First-principles data

According to derived from HSE06 and from r2SCAN's bands fitted to HSE06's (with spin-orbit coupling), ZnBe3Se4 (I-42m) (temperature: 300, bands: hse06, carriers: holes, doping: 19) has a computed band gap with SOC of 3.39 eV. At the HSE06 (with r2SCAN's spin-orbit coupling added) level, triclinic SnSbSF3 (P1) (gap: HSE06, wavelength: 589, thickness: 500) shows a computed band gap with SOC of 3.29 eV and a computed lowest direct gap minus fundamental gap (SOC included) of 0.07 eV. Measurements on TaCu3S4 (P-43m) find a band gap of 2.75 eV (sulvanite). At the derived from HSE06 and from r2SCAN's bands fitted to HSE06's (with spin-orbit coupling) level, sulvanite-type TaCu3S4 (P-43m) (temperature: 300, bands: hse06, carriers: electrons, doping: 19) shows a computed band gap with SOC of 2.93 eV. At the derived from HSE06 and from r2SCAN's bands fitted to HSE06's (with spin-orbit coupling) level, HgZn3Te4 (I-42m) (temperature: 300, bands: hse06, carriers: electrons, doping: 19) shows a computed band gap with SOC of 1.35 eV. According to HSE06 (with r2SCAN's spin-orbit coupling added), KNaSb2S4 (C2) (gap: HSE06, wavelength: 589, thickness: 500) has a computed band gap with SOC of 1.84 eV and a computed lowest direct gap minus fundamental gap (SOC included) of 0.00 eV. At the HSE06 (with r2SCAN's spin-orbit coupling added) level, monoclinic TlBF6 (P21) (gap: HSE06, wavelength: 589, thickness: 500) shows a computed band gap with SOC of 3.80 eV and a computed lowest direct gap minus fundamental gap (SOC included) of 0.00 eV. Experiment gives PbSb2O6 (P-31m) a band gap of 3.54 eV (powder, UV-vis diffuse reflectance). At the r2SCAN's bands with HSE06's correction to the gap (with spin-orbit coupling) level, trigonal PbSb2O6 (P-31m) (temperature: 300, carriers: holes, doping: 19) shows a computed band gap with SOC of 3.23 eV. At the HSE06 hybrid DFT level, monoclinic Nb4K5SbO15 (Cm) shows a computed band gap with SOC of 3.45 eV.